DFT results

Formula; Space group; System; Functional; Remark; Result; lab value
MgV₂O₄; I4₁/amd; -; PBEsol+SOC; -; "max. atomic spin moment ms 1.580 μB; magnitude of the largest atomic orbital magnetic moment 0.052 μB"; ordered moment = 0.7 μB (for V, neutron diffraction)
BaSrCrNbO₆; F4̄3m; spins antiparallel between neighbouring (001) planes; GAM; -; "max. atomic spin moment ms 2.883 μB; energy relative to the FM-initialized state -25.03 meV per Cr atom"; -
SrTiF₅; C2/c; pressurized to 6 GPa; PBEsol+SOC; -; "max. atomic spin moment ms 0.875 μB; magnitude of the largest atomic orbital magnetic moment 0.035 μB"; -
InSnCrCl₆; P3; sheared by +4.5% between the [11̄00] and [112̄0] axes; vdW-DF-cx; -; max. atomic spin moment ms 2.776 μB; -
potassium oxopentachloromolybdate(V); I4mm; -; revTPSS; -; max. atomic spin moment ms 0.846 μB; -
H4MnAs3NS6; R3; -; DFT (PBEsol); -; max. atomic spin moment ms 4.164 μB; -
CaVO₂; R3̄m; -; HSEsol; not the ground state; max. atomic spin moment ms 2.386 μB; -
SrFeO₆I; P312; -; mTASK; not the ground state; max. atomic spin moment ms 4.296 μB; -
AgMn2InTe4; I-42m; +1.5% biaxial strain in the (001) plane; r2SCAN+SOC; -; "max. atomic spin moment ms 4.368 μB; magnitude of the largest atomic orbital magnetic moment 0.017 μB"; -
copper(III) fluoride; C2/m; nanosheet, layer count 2; DFT-LDA; -; max. atomic spin moment ms 1.083 μB; -
wolframite-type nickel molybdate; P2/c; -; DFT-LDA; -; max. atomic spin moment ms 1.434 μB; NiMoO4 (C2/m): ordered moment = 1.45 μB (for Ni, 1.5 K, neutron powder diffraction)
BaSr2Fe2PbO9; P-3m1; -; hybrid DFT (HSE06); -; max. atomic spin moment ms 3.723 μB; -